Measured properties

Researchers measured Ba4NaAl2B8Cl3O18 (P42nm, Z = 2, 293 K, diffraction) and found that its cell volume V is 989.4 Å³, or 13.74 Å³ per atom.